1. fcc Fe₂₃B₆: r2SCAN volume per atom 10 Å3/atom [measured: volume 10.74 Å³/atom (diffraction)]
2. CrRu₅ (space group P6̄2m): PET-OMat-S (machine-learned potential) volume per atom 13 Å3/atom
3. Ge₃Pb₂C₃ (space group Fmm2): r2SCAN volume per atom 18 Å3/atom
4. Mo₃Se₂Te₄ (space group P6̄m2): r²SCAN+rVV10 volume per atom 25 Å3/atom
5. Zn₂Cd₃SSe₄ (space group Imm2), +1.5% (001) biaxial strain: Stillinger-Weber (force field) volume per atom 25 Å3/atom
6. Cu₃Ga (space group I4/mmm): r2SCAN volume per atom 12 Å3/atom
7. Na₂ThP₂ (space group P3̄m1): PET-OMat-S+D3(BJ) (machine-learned potential) volume per atom 24 Å3/atom
8. FeCo₂Ga (space group Fm3̄m), +0.75% axial strain in the [111] direction: r2SCAN volume per atom 11 Å3/atom [measured: unstrained FeCo2Ga (Fm-3m): volume 11.80 Å³/atom (diffraction)]